Q: What does PBEsol give for B20 CoGe (space group P213)?
A: The volume is 11.9 Å³ per atom.

Q: What does r2SCAN give for PdCrO4 (space group I41md)?
A: The volume is 10.0 Å³ per atom.

When NaHg (Cmcm) at ambient pressure is measured, the volume is 25.26 Å³/atom (diffraction).
Q: What does PBEsol give for NaHg (space group Pm-3m) (at 4 GPa)?
A: The volume is 21.4 Å³ per atom.

Task: estimate the PBEsol result for TiNbAu (space group P4/nmm).
Answer: volume 16.8 Å³ per atom

Task: estimate the r2SCAN+U result for Ra4AcMn3O12 (space group R-3m).
Answer: volume 15.5 Å³ per atom

Q: What does r2SCAN+rVV10 give for Sr2Ga (space group Pnma)?
A: The volume is 35.2 Å³ per atom.

Experimentally, C8H16O4 (I4) has a volume of 8.06 Å³/atom (150 K, diffraction).
Task: estimate the r2SCAN+rVV10 result for C8H16O4 (space group I4).
Answer: volume 7.6 Å³ per atom

Q: What does SevenNet-0 (machine-learned potential) give for Ti3Ru5Al2 (space group P4/mmm)?
A: The volume is 14.2 Å³ per atom.